compound; space group; system; method; remark; result; experiment
tetragonal Mn4Al3Si5; P4mm; double counting: fixed, bands: r2scan, kelvin: 600; r2SCAN+DMFT at 600 K with a fixed double counting; -; share of the density of states projected onto magnetic ions at the poorer gap edge in dynamical mean-field theory (0 if there is no gap or a wide band sets it) 0.00 %; -
triclinic C20H11ClN2O3; P-1; -; r2SCAN+rVV10; -; "effective hole mass along a direction 18° from the a axis 8.2 m0; m* of holes at 12° from the c-axis 19 m0"; -
trigonal Ta6CN; P-31c; -; DFT (r2SCAN); -; "real part of the dielectric function at 633 nm 6.0; ε″(633 nm) 24"; -
tetragonal MgNbAu2; P4/mmm; -; DFT (r2SCAN); -; formation energy -0.33 eV/atom; -
monoclinic C6H14ClNO5; P2_1; -; r2SCAN+rVV10; -; "main component Vzz of the EFG tensor at N 2.56 ×10²¹ V/m²; asymmetry parameter η of the N EFG tensor 0.42; magnitude of CQ(N) 1.26 MHz; highest N NQR frequency 1.08 MHz; main component Vzz of the EFG tensor at Cl -1.76 ×10²¹ V/m²; asymmetry parameter η of the Cl EFG tensor 0.96"; -
SrCuSn2; Cmcm; -; DFT (r2SCAN); -; "perceptual lightness L* 76; a* (CIELAB colour) -1; yellowness (b*) 3; CIELAB chroma C* 4"; -
trigonal BiCoTeO6; P-31c; absolute temperature 300 K; r2SCAN+U; -; "a-axis phonon thermal conductivity κph 9.1 W/(m K); phonon thermal conductivity along b 9.1 W/(m K); c-axis phonon thermal conductivity kph 6.1 W/(m K)"; -
Cu3AsS1.5Se2.5; I-42m; random alloy; hybrid DFT (HSE06); -; calculated E_gap 0.13 eV; -
C10H13NO5; P-1; -; r2SCAN+rVV10 shifted to the HSE06 gap; -; "principal refractive index at 589 nm (33° from b) 1.52; index of refraction at 589 nm along a principal axis tilted 4° from a 1.91; refractive index n for 589 nm light polarised at 31° to the c axis 2.09"; -
BaAg2SnSe3S; P1; -; r2SCAN + spin-orbit coupling; The undoped crystal's own electrons and holes change the coefficient by 10 μV/K or more up to 10¹⁸ per cm³ at 600 K and up to 10¹⁹ at 900 K, and the second set's often at heavier doping and lower temperature too. Those values hang on the gap, and on giving electrons and holes the same relaxation time. r2SCAN usually makes a gap too narrow. HSE06 gives these bands a gap of 0.98 eV; "Seebeck coeff. (intrinsic, 3rd most conductive direction, 300 K) -204 μV K⁻¹; Seebeck coeff. (intrinsic, 3rd most conductive direction, 600 K) -110 μV K⁻¹; Seebeck coeff. (intrinsic, 3rd most conductive direction, 900 K) -58 μV K⁻¹"; -
cubic MgMnNiRh; F-43m; -; DFT (r2SCAN); -; "unscreened Drude plasma energy 4.91 eV; energy of the lowest-lying plasmon 13.47 eV; quasi-static Q_LSPR (−ε1/ε2) at 633 nm 0.25; solar absorptivity of the opaque material 42 %; fraction of daylight transmitted by a 10-nm-thick film 29 %; average interband contribution to Im(ε) in the 800–2500 nm range 28"; -
A-La2O3; -; under uniaxial strain of -3% in the [11-20] direction; MS1; -; calculated E_gap 4.08 eV; unstrained La2O3 (P-3m1): band gap 5.34 eV (optical spectra)